Simulation summary

| compound | space group | case | method | remark | magnetic moment [μB/atom] | observed |
|---|---|---|---|---|---|---|
| TiNb2Al | Ama2, #40 | - | DFT (r2SCAN) | the magnetic order is undecided | 0.12 | - |
| Fe2Pd3Zn | Cmmm, #65 | - | DFT (r2SCAN) | - | 0.00 | - |
| full-Heusler Co2MnGa | - | +3.6% biaxial strain in the (001) plane | AM05 | - | 1.03 | unstrained Co2MnGa (L21 full Heusler, Fm-3m): saturation moment per atom = 1 μB (single crystal, SQUID magnetometry) |
| GaTiF6 | P-1, #2 | - | r2SCAN+U | - | 0.12 | - |
| LiRh4In5 | Cmmm, #65 | - | r2SCAN+rVV10 | - | 0.00 | - |
| La2Ce3PuN6 | C2/m, #12 | - | DFT (r2SCAN) | - | 0.00 | - |
| CaCo2Ga3 | Cmcm, #63 | - | DFT (r2SCAN) | - | 0.00 | - |
| RuRh2Co | P4/mmm, #123 | (110) surface plane, 7.5 Å film | WC | - | 0.44 | - |
| Ca3Fe2C2H | I-4m2, #119 | - | DFT (r2SCAN) | - | 0.00 | - |
| CuMg3O4 | Cmmm, #65 | - | r2SCAN+U | - | 0.00 | - |
| Mg3NiO4 | I4/mmm, #139 | - | r2SCAN+U | - | 0.00 | - |
| CaNiF5 | Immm, #71 | - | DFT (r2SCAN) | - | 0.00 | - |